Calculated properties

## monoclinic HfWSiGe in #11, on the lattice of HfTiSiGe
DFT (PBEsol) results
computed band-gap energy: 0.00 eV

## paramelaconite (Cu$_4$O$_3$), -1.5% uniaxial strain along [100]
DFT (PBEsol) results
computed band-gap energy: 0.00 eV
experiment: Cu4O3 (I41/amd): band gap = 1.34 eV (film, UV-visible transmission)

## hexagonal GdHAt$_2$ in #194
hybrid DFT (HSE06) results
computed band-gap energy: 3.25 eV

## monoclinic Cu$_4$Ga$_3$AlTe$_8$ in #5
hybrid DFT (HSE06) results
computed band-gap energy: 1.47 eV
experiment: CuAl0.25Ga0.75Te2 (alloy, I-42d): band gap = 1.34 eV (nanostructure)